Calculated properties

Pd3Cu2Ge (space group Cmmm)
functional: DFT (PBEsol)
volume: 13.4 Å³/atom

P4Se3Ta4Te (space group #5)
functional: PET-MAD-S 1.6 (machine-learned potential)
volume: 17.9 Å³/atom

KLa3Se6Tl2 (space group #164)
functional: r2SCAN meta-GGA
volume: 32.4 Å³/atom

Pd0.75Al0.25F3 (space group #167), random solid solution
functional: r2SCAN meta-GGA
volume: 12.2 Å³/atom

Bi3Fe2 (space group #167)
functional: r2SCAN meta-GGA
volume: 23.9 Å³/atom

AgBiCu (space group #107)
functional: DFT-LDA
volume: 18.8 Å³/atom

tetragonal BaCu2S2
functional: r2SCAN meta-GGA
volume: 19.1 Å³/atom
experiment: BaCu2S2 (Pnma): volume = 19.51 Å³/atom (diffraction)

wurtz-stannite Cu2MnSe4Si
functional: r2SCAN meta-GGA
volume: 21.7 Å³/atom

KS2Y (space group #164)
functional: HISS
volume: 26.1 Å³/atom
experiment: KS2Y (R-3m): volume = 25.54 Å³/atom (293 K, diffraction)

Co8Mg3Sc (space group #156)
functional: r2SCAN meta-GGA
volume: 13.3 Å³/atom

Co2CuFe3O24P6 (space group #1)
functional: r²SCAN+U
volume: 11.8 Å³/atom

cubic Cs2F6KMn
functional: revPBE
volume: 20.9 Å³/atom

ClCu4Ge2HI4 (space group #164)
functional: HSE06+D3
volume: 24.2 Å³/atom

BPZr3 (space group #63)
functional: r2SCAN meta-GGA
volume: 17.5 Å³/atom

Cr2Si (space group I4/mmm)
functional: r2SCAN meta-GGA
volume: 11.7 Å³/atom

AgPdZr4 (space group #97)
functional: DFT (PBEsol)
volume: 20.0 Å³/atom

8H-cadmium iodide (space group #156)
functional: r²SCAN+rVV10
volume: 35.9 Å³/atom
experiment: CdI2 (R-3m): volume = 35.47 Å³/atom (diffraction)

Np2O9Rb3Sc (space group #164)
functional: r2SCAN meta-GGA
volume: 15.0 Å³/atom

Cd2O4Pt (space group #65)
functional: MACE-MPA-0 (machine-learned potential)
volume: 14.7 Å³/atom

AlAs3V2 (space group #4)
functional: r²SCAN+rVV10
volume: 18.1 Å³/atom

Co4NiZr5 (space group #123)
functional: r2SCAN meta-GGA
volume: 16.5 Å³/atom

Y8CSe3S3 (space group R-3m)
functional: r2SCAN meta-GGA
volume: 23.3 Å³/atom

CuLa2Si (space group #25)
functional: mBEEF
volume: 23.7 Å³/atom

O19Ru4Sr7 (space group #12)
functional: r2SCAN meta-GGA
volume: 12.8 Å³/atom

rock-salt TaC (space group Fm-3m)
functional: r2SCAN meta-GGA
volume: 11.1 Å³/atom
experiment: volume = 11.04 Å³/atom (diffraction)

GeNNb3 (space group #63)
functional: r2SCAN meta-GGA
volume: 14.5 Å³/atom

C10H10Br2N2 (space group P-1), at 4 GPa
functional: r²SCAN+D3(BJ)
remark: doubtful: the cell isn't fully relaxed
volume: 9.5 Å³/atom

Ta4ZnGa (space group P4/mcc)
functional: r2SCAN meta-GGA
volume: 16.6 Å³/atom

Nb3NiO13Pb3Sb (space group #9)
functional: r2SCAN meta-GGA
volume: 14.1 Å³/atom

Cu2HgSeSiTe3 (space group #1)
functional: DFT (PBEsol)
volume: 26.1 Å³/atom

CSi5 (space group #187), uniaxial strain ∥ [1-100]: -3%
functional: DFT (PBEsol)
volume: 16.2 Å³/atom

Cr2MoW (space group #123)
functional: r2SCAN meta-GGA
volume: 13.6 Å³/atom